{"compound": "monoclinic ZnHgPbS3", "space_group": "C2", "method": "DFT (PBEsol)", "volume [Å³/atom]": 22.2}
{"compound": "hexagonal TaTi2HfN4", "space_group": "P-6m2", "method": "r2SCAN meta-GGA", "volume [Å³/atom]": 10.4}
{"compound": "trigonal Sn2Sb2Se5", "space_group": "P-3m1", "method": "r2SCAN meta-GGA", "volume [Å³/atom]": 27.9}
{"compound": "monoclinic Fe2MgAsO4", "space_group": "C2/c", "method": "r²SCAN+U", "volume [Å³/atom]": 11.2}
{"compound": "Cs2PdI2Cl4", "space_group": "I4/mmm", "method": "r²SCAN+rVV10", "volume [Å³/atom]": 32.0, "measured": "volume = 33.15 Å³/atom (diffraction)"}
{"compound": "monoclinic GaNi6Fe2", "space_group": "C2/m", "method": "r2SCAN meta-GGA", "volume [Å³/atom]": 11.1}
{"compound": "monoclinic In2Rh8TiHf5", "space_group": "P2/m", "method": "r2SCAN meta-GGA", "volume [Å³/atom]": 16.8}
{"compound": "tetragonal Ir4Rh5Cr4", "space_group": "I4/m", "method": "r2SCAN meta-GGA", "volume [Å³/atom]": 13.7}
{"compound": "orthorhombic Mo2WNbSi8", "space_group": "Pmmm", "method": "PET-OMat-S (machine-learned potential)", "volume [Å³/atom]": 13.9}
{"compound": "orthorhombic barium zincate (BaZnO2)", "space_group": "Cmcm", "system": "(001) in-plane biaxial strain of -1.5%", "method": "r2SCAN meta-GGA", "volume [Å³/atom]": 15.2, "measured": "unstrained BaZnO2 (P3121): volume = 16.84 Å³/atom (diffraction)"}
{"compound": "CaCrF5", "space_group": "P212121", "method": "r²SCAN+U", "volume [Å³/atom]": 12.8, "measured": "CaCrF5 (C2/c): volume = 14.11 Å³/atom (diffraction)"}
{"compound": "monoclinic IrMnSb6", "space_group": "C2/m", "method": "r²SCAN+rVV10", "volume [Å³/atom]": 25.7}
{"compound": "B2 RhGd", "method": "rVV10", "volume [Å³/atom]": 21.1, "measured": "volume = 20.27 Å³/atom (diffraction)"}
{"compound": "rhombohedral TiInTlKCl6", "space_group": "R3", "method": "MACE-MPA-0 (machine-learned potential)", "volume [Å³/atom]": 31.0}
{"compound": "BaAl2O4", "space_group": "P212121", "method": "r2SCAN meta-GGA", "volume [Å³/atom]": 14.9, "measured": "BaAl2O4 (P6322): volume = 14.88 Å³/atom (diffraction)"}
{"compound": "Mg4Pd5Cu", "space_group": "P4/mmm", "method": "DFT (PBEsol)", "volume [Å³/atom]": 14.9}
{"compound": "tetragonal bismuth oxysulfide (Bi2O2S)", "space_group": "I4/mmm", "method": "r²SCAN+rVV10", "volume [Å³/atom]": 17.5}
{"compound": "CoPt9Zn2", "space_group": "P4/mmm", "method": "r2SCAN meta-GGA", "volume [Å³/atom]": 14.7}
{"compound": "triclinic Rh6AlAg24GdF48", "space_group": "P-1", "method": "r²SCANh", "volume [Å³/atom]": 13.9}
{"compound": "TlCuAsCl6", "space_group": "C2", "method": "r²SCAN+rVV10", "volume [Å³/atom]": 26.3}
{"compound": "cubic PtAlMo6", "space_group": "Pm-3", "system": "superlattice with 1/1 periodicity", "method": "r2SCAN meta-GGA", "volume [Å³/atom]": 15.4}
{"compound": "monoclinic Ti2In2O7", "space_group": "C2/m", "method": "r²SCAN+rVV10", "volume [Å³/atom]": 13.6}
{"compound": "tetragonal SnMg2S4", "space_group": "I-42m", "system": "(100) in-plane biaxial strain of +3.6%", "method": "r2SCAN meta-GGA", "volume [Å³/atom]": 25.9}
{"compound": "Ca2Au2Pb", "space_group": "P4/mbm", "method": "r2SCAN meta-GGA", "volume [Å³/atom]": 24.9, "measured": "volume = 24.72 Å³/atom (293 K, diffraction)"}